Calculated properties

crystal	symmetry	measured	theory	remark	formation energy [eV per atom]
Ti3FeIr2GaAl2	Amm2	-	r²SCAN	-	-0.72
hexagonal WMo3S2Se6	P-6m2, No. 187	-	r2SCAN+D3(BJ)	-	-0.79
monoclinic Mg4Hf3V2N9	C2/m, No. 12	-	r²SCAN	-	-1.47
Ti2Ag	I4/mmm	formation enthalpy -6.901 kJ/mol (powder, direct synthesis calorimetry)	GGA-PBEsol	-	-0.07
monoclinic C24F16N2	P2_1/c, No. 14	-	HSE06+D3(BJ)	doubtful: it includes the strain energy of another functional's geometry	-0.65
monoclinic W17O47	P2/m, No. 10	-	r²SCAN	-	-2.31
cubic perovskite SrNiO3	-	-	r²SCAN	-	-1.74
rhombohedral In5Al3As8	R3m, No. 160	-	PET-MAD-S 1.6 (machine-learned potential)	-	-0.44
tetragonal La2YIn	P4/mmm, No. 123	-	r²SCAN	-	-0.36
Cr2Pu3N6	I4/mmm	-	r²SCAN	-	-1.24
monoclinic Cu2In2Se3S	C2, No. 5	-	r²SCAN	-	-0.58
Al2Ga2S5Se	C2	-	SevenNet-l3i5 (machine-learned potential)	-	-0.71
Rb3PrAc2Se6	C2/m	-	r2SCAN+rVV10	-	-2.06
orthorhombic Zr4AgAl3	Pmmm, No. 47	-	SOGGA	-	-0.35
orthorhombic LiZnGaSi3S3	Pmc2_1, No. 26	-	r2SCAN+rVV10	-	-0.72
Sc11Ir4In9	Cmmm	-	r²SCAN	-	-0.76